Computed values

| crystal | symmetry | case | experiment | method | volume [Å³ per atom] |
|---|---|---|---|---|---|
| NiCo3Se8 | C2/m, no. 12 | - | - | r²SCAN+rVV10 | 17.8 |
| Zn11AlSn | C2/m, no. 12 | - | - | DFT-r2SCAN | 15.8 |
| Li7MgMn6Se7Br7 | P3, no. 143 | - | - | r²SCAN+U+rVV10 | 25.4 |
| Sn5CdSe6 | C2/m, no. 12 | - | - | DFT-r2SCAN | 26.7 |
| FeCo2Ga3 | P4/mmm, no. 123 | - | - | PET-OMat-S (machine-learned potential) | 12.0 |
| BaScZn4 | P6/mmm | - | - | DFT-r2SCAN | 22.3 |
| Ga0.75In0.25TaO4 | P2/c | random alloy | - | DFT-r2SCAN | 11.0 |
| LiCoIrSi | F-43m | 1 + 1 superlattice | - | DFT-PBEsol | 11.0 |
| CeThSn6 | P4/mmm, no. 123 | - | - | DFT-r2SCAN | 26.6 |
| GeRu2O6 | P-31m, no. 162 | - | - | GAM | 10.3 |
| Ruddlesden-Popper barium orthostannate | I4/mmm, no. 139 | -1% uniaxial strain parallel to [110] | unstrained Ba2SnO4 (I4/mmm): volume = 16.17 Å³/atom (diffraction) | DFT-PBEsol | 16.1 |
| CuCdPdO4 | Imma, no. 74 | - | - | DFT-r2SCAN | 12.1 |
| Ba3Mg4Ag2 | I4/mcm | - | - | r²SCAN+rVV10 | 33.7 |
| Al4SiC4 | P63mc, no. 186 | at a pressure of 1.5 GPa | Al4SiC4 (P63mc) at ambient pressure: volume = 11.20 Å³/atom (298 K, diffraction) | DFT-HSE06 | 11.1 |
| TiNbAl6 | C2/m, no. 12 | - | - | PET-OMat-S (machine-learned potential) | 15.9 |
| AlNi2Cu3 | P6/mmm | - | - | DFT-PBEsol | 12.4 |